Calculated properties

GGA-PBE predicts that rutile-type RhO2 (-4.5% biaxial strain in the (110) plane, other dimensions held) has a density of states within about 0.2 eV of the Fermi level of 0.561 states/eV per atom, an energy relative to the unstrained cell of 101.3 meV/atom and a mean in-plane stress, positive in tension of -38.15 GPa. GGA-PBEsol gives half-Heusler ScPtSb (F-43m) a shear modulus (Hill average) of 59.10 GPa, a Young's modulus (Hill average) of 153.3 GPa, an elastic constant C11 of 190.3 GPa, an elastic constant C12 of 93.36 GPa and an elastic constant C44 of 67.47 GPa. a learned potential, harmonic, on a structure that the potential relaxed and DFT didn't gives BaCa2Br6 (Pnma) a lowest optical phonon at Γ (negative if imaginary) by a learned potential of 24 cm⁻¹, a highest phonon at Γ without the LO shift by a learned potential of 241 cm⁻¹, a lowest phonon among the waves that double the cell (negative if imaginary) by a learned potential of 15 cm⁻¹, a most imaginary phonon (negative, or 0 if there is none) by a learned potential of 0 cm⁻¹, a top of the phonon spectrum by a learned potential of 256 cm⁻¹ and a mean phonon frequency by a learned potential of 110 cm⁻¹. PET-OMAD-S (machine-learned potential) gives cubic Ir3Rh (Pm-3m) a transverse speed of sound in a polycrystal of 3.426 km/s and an elastic Debye temperature of 470.1 K. r2SCAN+rVV10 gives tetragonal Cu2InAlTe4 (I-4) a formation energy of -0.36 eV per atom. r2SCAN+U+rVV10 gives cubic MnC2O5 (Fd-3m) a volume of 8.4 Å³ per atom. HSE gives rhombohedral LiBaBr3 (R-3c) a computed least direct gap of 5.27 eV. derived from perturbation theory for the dielectric response (r2SCAN) gives rhombohedral BiSbTe3 (R3m) a largest principal refractive index of 5.83 and a mean Born charge of Bi of 6.26 e. GGA-PBEsol predicts that trigonal Li2F (P-3m1) has a resistivity at 300 K of 9.0 μΩ cm. HSE gives cubic Ba2ScPaO6 (Fm-3m) a computed band gap of 5.41 eV. GGA-PBEsol gives chalcopyrite CuInSe2 (I-42d) an elastic constant C44 of 31.97 GPa, a Poisson's ratio (Hill average) of 0.340, a longitudinal speed of sound in a polycrystal of 4.008 km/s, a transverse speed of sound in a polycrystal of 1.972 km/s and an elastic Debye temperature of 228.1 K. Measurements on CuInSe2 (I-42d) find a Poisson's ratio of 0.35 (polycrystal, 295 K, from pulse-echo speeds of sound), a longitudinal speed of sound of 3.77 km/s (diamond-like, literature experiment), a transverse speed of sound of 1.982 km/s (polycrystal, 295 K, ultrasonic pulse-echo) and a Debye temperature of 243.7 K (polycrystal, from elastic constants, pulse-echo overlap sound velocities). phonons alone in PBEsol, at 300 K gives tetragonal Zr3C2N (I4/mmm) a mean free path of electrons at 300 K of 10.1 nm.